Zn$_5$NiHf in P4/mmm, tetragonal by r2SCAN => average QTAIM atomic volume of Hf 14.6 Å³, average QTAIM atomic volume of Ni 14.1 Å³, average QTAIM atomic volume of Zn 15.7 Å³
HfPbSe3Te in P3m1, +2.4% biaxial strain in the (0001) plane by r2SCAN+D3(BJ) => lowest q = 0 optical phonon frequency ν$_{opt}$ (minus sign if imaginary) 17.60 1/cm
CoSi$_2$ in C2/m, monoclinic by r2SCAN => volume 12.4 Å^3/atom; vs observed: CoSi2 (Fm-3m): volume = 12.87 Å³/atom (diffraction)
PtErSb (100) surface in F$\bar{4}$3m, cubic, a half-occupied layer of Pt termination above ErSb by r2SCAN => surface energy 1.26 J/m²
Ni$_3$Zn$_2$O$_8$ in C2/m, monoclinic by r2SCAN+U => single-axis rms displacement u$_{rms}$ (Zn, 0 K) 0.041 Å, single-axis rms displacement u$_{rms}$ (Ni, 0 K) 0.033 Å, single-axis rms displacement u$_{rms}$ (O, 0 K) 0.051 Å
FeRbS$_2$ in C2/c, monoclinic by r2SCAN+rVV10 => elastic constant C$_{46}$ -2.3 GPa
CuPrRaS$_3$ in Cmcm, orthorhombic by r2SCAN+rVV10 => V$_{zz}$ at the Ra nucleus -6.16 ×10²¹ V/m², EFG asymmetry parameter η at the Ra site 0.46, V$_{zz}$ at the Cu nucleus -1.67 ×10²¹ V/m², EFG asymmetry parameter η at the Cu site 0.28, absolute value of the nuclear quadrupole coupling constant of copper 8.89 MHz, maximum copper nuclear quadrupole resonance (NQR) frequency 4.50 MHz
AgRhCa in Imma, orthorhombic by r2SCAN => imaginary part of the interband dielectric function at 0.5 eV 63, imaginary part of the interband dielectric function at 0.75 eV 41, imaginary part of the interband dielectric function at 1 eV 33, imaginary part of the interband dielectric function at 1.25 eV 27, imaginary part of the interband dielectric function at 1.5 eV 21, imaginary part of the interband dielectric function at 2 eV 17
Ag2KPTe4 in I-42m by optPBE-vdW => formation energy from the elements -0.19 eV per atom
bixbyite Y$_2$O$_3$, Al interstitial migration, charge state +1 by RPA+ on r2SCAN's orbitals (remark: this method missed its lab check) => energy barrier for migration in three dimensions 0.83 eV
ordered Sn$_{0.5}$Ge$_{0.5}$Se$_{0.125}$S$_{0.125}$Te$_{0.75}$ in P$\bar{1}$, triclinic by rSCAN (remark: doubtful: it includes the strain energy of another functional's geometry) => formation energy from the elements -0.14 eV per atom
ZnAsTe in Pmn2$_1$, orthorhombic, at the lattice parameters of CoAsTe by HISS => N(E) within ~0.2 eV of E$_F$ 0.338 states/eV per atom
Ba2CoNbO6 in I4/mmm, neutral O vacancy, O-rich by r2SCAN => energy of formation 2.07 eV
Ta3Pt on amorphous HfSiO4 by r2SCAN with HSE06 band edges (remark: a learned potential made the glass; doubtful) => E$_F$ − E$_v$ at the interface 4.513 eV
C$_3$Si$_3$N$_8$ in P$\bar{6}$, hexagonal by PET-OMAD-S (machine-learned potential) => incompressibility 256 GPa
GaGe$_5$ in P$\bar{6}$m2, hexagonal by SevenNet-l3i5 (machine-learned potential) => lowest q = 0 optical phonon frequency ν$_{opt}$ (minus sign if imaginary) -43.98 1/cm